{"formula": "SrMgRuGa2", "sg": "P4/mmm", "xc": "r²SCAN", "⟨q_Bader⟩(Sr) [e]": 1.35, "⟨q_Bader⟩(Mg) [e]": 1.32, "⟨q_Bader⟩(Ru) [e]": -2.18, "⟨q_Bader⟩(Ga) [e]": -0.25}
{"formula": "Ta6AlGa", "sg": "Amm2", "xc": "BEEF-vdW", "remark": "doubtful: it includes the strain energy of another functional's geometry", "formation energy from the elements [eV/atom]": -0.13}
{"formula": "trirutile Bi2MgO6", "xc": "r²SCAN", "phonon band center [cm⁻¹]": 345, "θD (from mean phonon frequency) [K]": 661, "width of the widest forbidden frequency range between phonon bands [cm⁻¹]": 58, "energy of zero-point lattice vibrations [meV atom⁻¹]": 64.1, "specific heat cv at 298 K [J/(g K)]": 0.323}
{"formula": "Pb3SnSTe3", "sg": "R3m", "case": "+2% strain applied along the [0001] axis", "xc": "PET-OMAD-S (machine-learned potential)", "lowest zone-center optical phonon frequency (negative if imaginary) [cm⁻¹]": 35.83}
{"formula": "Mg3Cd2HgSe6", "sg": "P3m1", "case": "constrained to the Mg3Cd2HgS6 lattice", "xc": "r2SCAN+SOC", "calculated lowest direct bandgap [eV]": 1.272}
{"formula": "Y2Ni2Cu", "sg": "C2/c", "xc": "r²SCAN", "CIELAB lightness L*": 80, "a* (CIELAB colour)": 0.00, "color parameter b*": -1, "CIE 1976 a,b chroma": 1}
{"formula": "MoO2", "case": "(110) film, thickness ~10 Å, Se replacing the outermost O atoms", "xc": "GGA-PBEsol", "near-Fermi-level density of states (DOS, window half-width ≈ 0.2 eV) [states/eV per atom]": 0.553}
{"formula": "SrBi2O4", "sg": "C2/m", "case": "missing O atom, site multiplicity 4, Wyckoff letter i, coordinates 0.33, 0, 0.58", "xc": "DD-RSH-CAM", "(2+/+) thermodynamic transition level above the valence band edge [eV]": 2.78, "(2+/+) thermodynamic transition level below the conduction band edge [eV]": 2.03, "(+/0) thermodynamic transition level above the valence band edge [eV]": 2.92, "(+/0) thermodynamic transition level below the conduction band edge [eV]": 1.89}
{"formula": "CrAu2", "sg": "C2/m", "xc": "r²SCAN", "d(log moment)/d(log volume)": 0.41, "bulk modulus of elasticity [GPa]": 129}
{"formula": "BaReF6", "sg": "R-3m", "xc": "HISS", "largest local magnetic moment (spin contribution) [μ_B]": 1.839}
{"formula": "Fm-3m Co2FeAl(110) on I41/amd CaCrO4(101)", "xc": "r2SCAN+rVV10", "shortest interfacial contact distance [Å]": 1.82, "dipole potential step across the interface [eV]": -1.58}
{"formula": "CdZn3O4", "sg": "R-3m", "case": "(0001) biaxial strain, ε = -2%", "xc": "HSE", "calculated Eg [eV]": 1.96, "lab value": "CdZn3O4 (alloy, P63mc): band gap = 2.46 eV (film, near-band-edge luminescence)"}
{"formula": "La2Pt2O7", "sg": "Fd-3m", "case": "temperature: 300", "xc": "r²SCAN", "maximum directional lattice thermal conductivity at 300 K from the Boltzmann transport equation with r2SCAN [W/m·K]": 12.40, "average lattice thermal conductivity κL at 300 K without isotope scattering (Boltzmann transport equation, r2SCAN) [W/m·K]": 12.45, "r2SCAN BTE 4ph share of heat-carrying phonon scattering at T = 300 K [%]": 4.8, "thermal-conductivity-weighted median phonon mean free path at 300 K from r2SCAN BTE calculations [nm]": 138.4, "κL along a at 300 K (BTE, r2SCAN) [W/m·K]": 12.40, "κph(300 K) parallel to b from the Peierls–Boltzmann equation at the r²SCAN level [W/m·K]": 12.40}
{"formula": "V2Pt3Pd", "sg": "Pmm2", "xc": "r²SCAN", "volume per atom [Å³/atom]": 14.3}
{"formula": "FrLuMo2O8", "sg": "P-3m1", "xc": "r2SCAN+U", "calculated minimum direct energy gap [eV]": 4.56, "calculated fundamental gap including spin–orbit effects [eV]": 4.28, "calculated direct band gap with SOC [eV]": 4.41}
{"formula": "Sr2Mg(BO3)2", "sg": "C2/m", "case": "electrons", "xc": "r2SCAN+SOC", "Seebeck coefficient at 900 K and a carrier concentration of 1e+18 cm⁻³ [μV K⁻¹]": -610, "Seebeck coefficient at 900 K and a carrier concentration of 1e+19 cm⁻³ [μV K⁻¹]": -413, "Seebeck coefficient at 900 K and a carrier concentration of 1e+20 cm⁻³ [μV K⁻¹]": -227, "Seebeck coefficient at 900 K and a carrier concentration of 1e+21 cm⁻³ [μV K⁻¹]": -100}